Computed values

- spinel MgIn₂O₄ in Fd3̄m, No. 227: r2SCAN formation energy -2.13 eV/atom
- rock-salt SrSe in Fm-3m, holes: HSE06 with spin–orbit coupling highest power factor over relaxation time (300 K) 6.2 ×10¹⁰ W/(m K² s), highest power factor over relaxation time (600 K) 17 ×10¹⁰ W/(m K² s), highest power factor over relaxation time (900 K) 35 ×10¹⁰ W/(m K² s)
- Cd4Hg2Se2TeS3 in C2: PET-MAD-S 1.6 (machine-learned potential) volume 28.3 Å³/atom
- cubic Am1 Fr2 I6 Na1 in Fm3̄m, No. 225: r²SCAN+rVV10 net magnetic moment 0.60 μB/atom
- cubic Pd1 Si1 in F4̄3m, No. 216: PBEsol formation energy -0.02 eV/atom; vs expt.: Pd1 Si1 (Pnma): formation enthalpy -57.7 kJ/mol (298 K)
- Mg2Mn3O8 in P63mc: PBEsol (remark: doubtful: the cells may differ in a second way, such as a distortion that only some of them made, so their differences needn't come from the stated change; without LO-TO splitting) highest zone-center phonon frequency 715 cm-1
- orthorhombic Au1 Ge2 Pd8 in Immm, No. 71: r2SCAN electrons per atom (filled shells, Pd 4d) 9.3, band centre from the Fermi level (filled shells, Pd 4d) -2.73 eV, electrons per atom (filled shells, Au 5d) 9.7, band centre from the Fermi level (filled shells, Au 5d) -4.19 eV, electrons per atom (filled shells, Ge 4s) 1.4, band centre from the Fermi level (filled shells, Ge 4s) -9.40 eV
- orthorhombic FeAlO₃, at 600 K: r²SCAN+U median free path (heat carriers) 16 nm, median speed (heat carriers) 4.1 km/s, median lifetime (heat carriers) 4.0 ps
- tetragonal Bi1 La3 Sn4 in I4/mcm, No. 140, Sb_Bi, 1 in 4: HSE06 substitution energy -0.54 eV
- monoclinic Br8 K1 Na1 Pu2 in P2/m, No. 10: r²SCAN+rVV10 shifted to the HSE06 gap refractive index at 589 nm (at 35° from a) 1.70, refractive index at 589 nm (along b) 1.77, refractive index at 589 nm (at 38° from c) 1.78
- tetragonal Mg1 O2 Sn1 in I4mm, No. 107, -0.5% biaxial strain in the (100) plane: PET-OMat-S+D3(BJ) (machine-learned potential) lowest optical phonon at the zone centre (negative if imaginary) 204.4 cm⁻¹
- rhombohedral Au3 In1 Sc4 in R3̄m, No. 166, +2% biaxial strain in the (10-10) plane: r²SCAN+SOC volume 20.4 Å³/atom
- tetragonal Co1 Pt1 Rh2 in I4̄m2, No. 119, on the lattice of RuRh2Pt: TPSS net magnetic moment 0.64 μB/atom
- orthorhombic Sn1 Y1 in Pnma, No. 62: r2SCAN mean interband ε2 from 800 to 2500 nm 20
- monoclinic Ba1 Ga2 S6 Sn1 in C2/c, No. 15: r²SCAN+rVV10 elastic constant (C11) 84.4 GPa, elastic constant (C12) 34.5 GPa, elastic constant (C13) 36.6 GPa, elastic constant (C22) 82.9 GPa, elastic constant (C23) 38.8 GPa, elastic constant (C33) 87.9 GPa
- triclinic K₃Ge(OH)S₃·H₂O in P1̄, No. 2: r²SCAN shifted to the HSE06 gap refractive index at 589 nm (nearly perpendicular to the bc plane) 1.77, refractive index at 589 nm (at 26° from c) 1.88, refractive index at 589 nm (at 28° from b) 1.90
- tetragonal N2 O5 Zr4 in I4cm, No. 108: r2SCAN shear modulus 115 GPa, Young's modulus 296 GPa, Poisson ratio 0.28, density 5.97 g/cm³, hydrostatic bulk modulus 228 GPa, universal anisotropy index 0.30
- CdSnGe2O6 in C2/c, (001) surface, 10.5 Å film: PBEsol surface ionization energy 5.68 eV
- tetragonal Ga1 Ni12 Zr3 in P4/mmm, No. 123: r2SCAN volume 12.4 Å³/atom
- tetragonal Ir4 Mg1 Sn3 Y2 in P4̄m2, No. 115: r2SCAN mean Bader basin volume (Y) 16.3 Å³, mean Bader basin volume (Mg) 5.8 Å³, mean Bader basin volume (Ir) 26.9 Å³, mean Bader basin volume (Sn) 19.7 Å³
- tetragonal Cd1 Ni2 Pr2 in P4/mbm, No. 127: r2SCAN resistivity times mean free path along worst axis 21.1 ×10⁻¹⁶ Ω m²
- β-AuSe: r2SCAN formation energy -0.09 eV/atom; vs expt.: formation enthalpy -8.361 kJ/mol, or -0.04333 eV/atom (powder, 298.15 K, EMF of solid-state galvanic cells)
- orthorhombic Ga1 In2 Pd1 Pt2 Zr3 in Amm2, No. 38: r2SCAN plasma frequency 2.84 eV, rms Fermi velocity 4.79 ×10⁵ m/s, resistivity times mean free path 29.4 ×10⁻¹⁶ Ω m², lowest plasma frequency 0.84 eV, highest plasma frequency 4.77 eV, resistivity times mean free path along best axis 10.5 ×10⁻¹⁶ Ω m²
- hexagonal Fe1 Nb3 Se6 in P6₃22, No. 182: HSE06 computed band gap 0.00 eV